DFT results

crystal, space group, system, functional, remark, result, observed
Al3NO3, R-3m, "substitutional carbon impurity at the nitrogen site (C_{N}), 1 out of 4", PBE, -, largest spin moment on one atom 0.412 μB, -
CdB4Sn, Pmmm, "As substituting for Sn, 25% As", r2SCAN, -, lattice constant a 3.105 Å; lattice constant b 4.221 Å; lattice constant c 5.373 Å; mean distance from the doped site to its 12 nearest neighbours 2.751 Å; change in volume per atom 0.508 %, -
ilmenite-type TlSbO3, R-3, -, r2SCAN+rVV10, -, density 7.21 g/cm³; cohesive energy 4.17 eV/atom, -
thallium mercury chloride TlHgCl3, Pm-3m, -, r2SCAN+rVV10, -, bulk modulus 39 GPa, -
Cr2Ti2CN3, Imm2, -, r2SCAN, -, density 5.65 g/cm³; cohesive energy 5.94 eV/atom; states at Fermi level 0.177 per eV per atom, -
In3Ta3O6(BO3)2, P31m, -, r2SCAN, -, density 6.80 g/cm³; cohesive energy 6.31 eV/atom, -
YB6, Pm-3m, +3% biaxial strain in the (001) plane, LAK, -, calculated band gap 0.00 eV, -
strontium titanium tin oxide Sr2TiSnO6, P4/mmm, -, SevenNet-l3i5 (machine-learned potential), -, volume 13.1 Å³ per atom, -
rock-salt NaBr, Fm-3m, -, PBE, without LO-TO splitting, highest zone-center phonon 122 cm⁻¹, "NaBr (Fm-3m): highest zone-centre phonon = 135 cm⁻¹ (film, far-infrared transmission)"
SnSiGe2, R3m, -, vdW-DF2, -, formation energy 0.10 eV per atom, -
scandium palladium germanide ScPd2Ge2, I4/mmm, -, r2SCAN, -, formation energy -0.67 eV per atom, -
EuIrGa3, I4mm, -, r2SCAN, -, shear modulus 31 GPa; Young's modulus 84 GPa, -
lithium zirconium nickel hydride LiZrNi2H6, P4/mmm, -, PBEsol, -, density 5.07 g/cm³; states at Fermi level 0.26 per eV per atom, -
1H-CaAlSi, P-6m2, -, BEEF-vdW, -, magnetic moment 0.00 μB per atom, -
iron titanium oxide Fe3TiO6, P1, -, "PET-OMat, quasi-harmonic to first order, on a structure that the potential relaxed and DFT didn't", -, mean linear thermal expansion at 300 K by a learned potential 12.7 10⁻⁶/K; mean linear thermal expansion from 300 to 1000 K by a learned potential 15.1 10⁻⁶/K; mean Grüneisen parameter at 300 K by a learned potential 1.96; thermal pressure coefficient at 300 K by a learned potential 6.02 MPa/K; thermal expansion along a at 300 K by a learned potential 11.5 10⁻⁶/K; thermal expansion along b at 300 K by a learned potential 11.5 10⁻⁶/K, -
intermetallic TiTc3, P4/mmm, -, r2SCAN, -, volume 14.5 Å³ per atom, -
Cs2CdFeO4, I-4, "double counting: following, kelvin: 600", PBEsol+DMFT at 600 K, -, magnetic ions' share of the states at the poorer edge of that gap 41 %, -
MnFeO(AsO4), C2/c, -, PBE+U, -, magnetic moment 0.00 μB per atom, -
hexagonal close-packed Lu, -, under 8 GPa pressure, r2SCAN, -, "density of states within about 0.2 eV of the Fermi level 1.428 states/eV per atom; Drude plasma energy (mean over directions) 4.842 eV; Drude plasma energy (in the basal plane) 4.036 eV; Drude plasma energy (along c) 6.145 eV; resistivity times mean free path, ρλ (mean over directions) 8.880 10⁻¹⁶ Ω m²; resistivity times mean free path, ρλ (in the basal plane) 13.11 10⁻¹⁶ Ω m²", -
Na2(N3)Br, P21/c, -, r2SCAN+rVV10, -, density 2.59 g/cm³; energy above competing phases 40 meV/atom; cohesive energy 3.70 eV/atom, -
Ti2MoSi6, C222, "(001) surface, 12.9 Å film", PET-OMat-S (machine-learned potential), -, surface energy 1.71 J/m², -
shandite-type Ni3Pb2Se2, R-3m, -, PBE, -, density 9.09 g/cm³; energy above competing phases 83 meV/atom; cohesive energy 3.87 eV/atom; states at Fermi level 0.61 per eV per atom, -
potassium rhodium telluride KRhTe2, R-3m, -, HSE06, -, calculated least direct gap 1.35 eV, -
Sr2NI, R-3m, -, PBEsol, -, lowest optical phonon at the zone centre (negative if imaginary) 65.93 cm⁻¹; mean lattice thermal conductivity at 300 K 2.803 W/(m K); lattice thermal conductivity across the c axis at 300 K 3.158 W/(m K); lattice thermal conductivity along the c axis at 300 K 2.095 W/(m K); mean lattice thermal conductivity at 300 K with a single isotope of each element 2.806 W/(m K), -
SnBrCl, Pnma, -, HSEsol, -, calculated least direct gap 3.62 eV; calculated band gap with spin-orbit coupling 3.39 eV; density 4.75 g/cm³; energy above competing phases 11 meV/atom, -
intermetallic Mo2IrCu, Pmm2, -, PBE, -, formation energy -0.05 eV per atom, -
Zn3Ga2, R-3m, -, PBEsol, -, "Drude plasma energy (mean over directions) 10.25 eV; Drude plasma energy (in the basal plane) 9.850 eV; Drude plasma energy (along c) 11.00 eV; resistivity times mean free path, ρλ (mean over directions) 6.819 10⁻¹⁶ Ω m²; resistivity times mean free path, ρλ (in the basal plane) 7.191 10⁻¹⁶ Ω m²; resistivity times mean free path, ρλ (along c) 6.179 10⁻¹⁶ Ω m²", -
rhenium beryllium silicide Re2BeSi3, P4mm, -, r2SCAN, -, density 10.48 g/cm³; cohesive energy 5.91 eV/atom; states at Fermi level 0.031 per eV per atom, -
La4ZrSnSb4, I4/m, -, r2SCAN, -, magnetic moment 0.00 μB per atom, -
Li3Sr4As3F2, R3m, -, r2SCAN, -, calculated band gap 1.49 eV, -
AlSeBr, P21/c, -, r2SCAN+rVV10, -, density 3.71 g/cm³; energy above competing phases -18 meV/atom; cohesive energy 3.77 eV/atom, "AlSeBr (monoclinic, P21/m): density = 2.98 g/cm³"
zirconium titanium carbide ZrTiC, R3m, -, SCAN, doubtful: it includes the strain energy of another functional's geometry, formation energy -0.72 eV per atom, -